Calculated properties

compound; symmetry; case; lab value; functional; remark; result
NaCr₂O₄; Cmcm; double counting: following, kelvin: 600; -; PBEsol+DMFT at 600 K, paramagnetic; -; "paramagnet's gap by DMFT 0.0 eV; paramagnet's largest lasting local moment along one axis by DMFT 2.4 μB; largest instantaneous local moment along one axis by DMFT 2.67 μB"
CaPd₂Si₂; I4/mmm; -; -; r²SCAN; -; "density 5.90 g/cm³; energy above competing phases -47 meV/atom; cohesive energy 4.74 eV/atom; states at Fermi level 0.51 per eV per atom"
AlBAs₂; R3m; -; -; r²SCAN+rVV10; -; theoretical smallest direct gap 0.817 eV
Cs₂ThCl₆; Fm-3m; -; -; HSEsol; -; theoretical band gap 6.5 eV
AlB2-type ThNi₂; -; -; volume 17.47 Å³/atom (diffraction); r²SCAN; -; volume 18 Å³/atom
Fe₆Zn₂CN; Amm2; -; -; r²SCAN; -; net magnetic moment 0.0 μB/atom
β-ZrNCl; -; 2D sheet, 1 layer; -; r²SCAN+rVV10; -; cleavage energy 0.2 J/m2
CdMn₂O₄; I4₁/amd; -; -; GGA-PBE; -; "density 5.52 g/cm³; energy above competing phases -7 meV/atom; cohesive energy 4.51 eV/atom"
MgCuGe; P4/nmm; -; -; GGA-PBE; -; "density 5.27 g/cm³; energy above competing phases 1 meV/atom; cohesive energy 3.10 eV/atom; states at Fermi level 0.30 per eV per atom"
Zr₃NiO; Cmcm; -; -; PBEsol, fully quasi-harmonic; -; mean linear thermal expansion at 300 K in the full quasi-harmonic approximation by PBEsol 8.4 10⁻⁶/K
Co2NbGa; Fm-3m; double counting: fixed, kelvin: 600; -; PBEsol+DMFT at 600 K with a fixed double counting; -; magnetic ions' share of the states at the poorer edge of the gap by DMFT, taken as 0 if there is no gap or a wide band sets it 0.0 %
TlBiF4; P4/mmm; -; -; r²SCAN; -; formation energy -2.4 eV/atom
CoCuAl₂; Fm-3m; on the lattice of RhCuAl2; -; WC; -; "density of states within about 0.2 eV of the Fermi level 0.559 states/eV per atom; mean Fermi velocity 5.244 10⁵ m/s; largest spin moment on one atom 0.002 μB"
AgSiAs; R3m; -; -; r²SCAN; -; "density 5.07 g/cm³; energy above competing phases 138 meV/atom; cohesive energy 3.41 eV/atom"
MoAlSi; P3₂12; -; MoAlSi (TaSi2 type, P6222): linear thermal expansion coefficient 8.9 10⁻⁶/K (along a, mean up to 800 C, X-ray lattice parameters), linear thermal expansion coefficient 10.8 10⁻⁶/K (along c, mean up to 800 C, X-ray lattice parameters); PET-OMAD, quasi-harmonic to first order (on a structure that the potential relaxed and DFT didn't); -; "mean linear thermal expansion at 300 K by a learned potential 8.1 10⁻⁶/K; mean linear thermal expansion from 300 to 1000 K by a learned potential 9.0 10⁻⁶/K; mean Grüneisen parameter at 300 K by a learned potential 1.63; thermal expansion along a at 300 K by a learned potential 9.0 10⁻⁶/K; thermal expansion along b at 300 K by a learned potential 9.0 10⁻⁶/K; thermal expansion along c at 300 K by a learned potential 6.4 10⁻⁶/K"
CsVBr₃; P6₃/mmc; -; -; r²SCAN+rVV10; -; net magnetic moment 0.0 μB/atom
LiMnCl₃; R3c; -; -; r²SCAN; -; theoretical least direct gap 3.80 eV
Li₂CuO₂; Immm; -; volume 9.80 Å³/atom (diffraction); r²SCAN+rVV10; -; volume 10 Å³/atom
Ru; Fm-3m; (111)-oriented surface, 19.8 Å film; -; WC; -; density of states within about 0.2 eV of the Fermi level 1.240 states/eV per atom
Li4SeS; P4/mmm; -; -; HSE06+D3(BJ); -; theoretical band gap 3.9 eV
Li2Tl2SiO4; C2; gap: G0W0, wavelength: 589, thickness: 500; -; r²SCAN with independent particles and G0W0's gap, where absorption reaches 1 per μm; by direct transitions alone, 0.42 eV above the indirect gap; photon energy at which absorption reaches 1 per μm 4.97 eV
ThSn(PO₄)₂; P2₁; no spin; -; r²SCAN; -; volume 13 Å³/atom
TiSSe; P6₃mc; 2D sheet, 3 layers; -; optB88-vdW; -; cleavage energy 0.4 J/m2
YbNiSi; Pnma; -; -; r²SCAN; -; "density 8.81 g/cm³; energy above competing phases -21 meV/atom; cohesive energy 4.49 eV/atom; states at Fermi level 1.00 per eV per atom"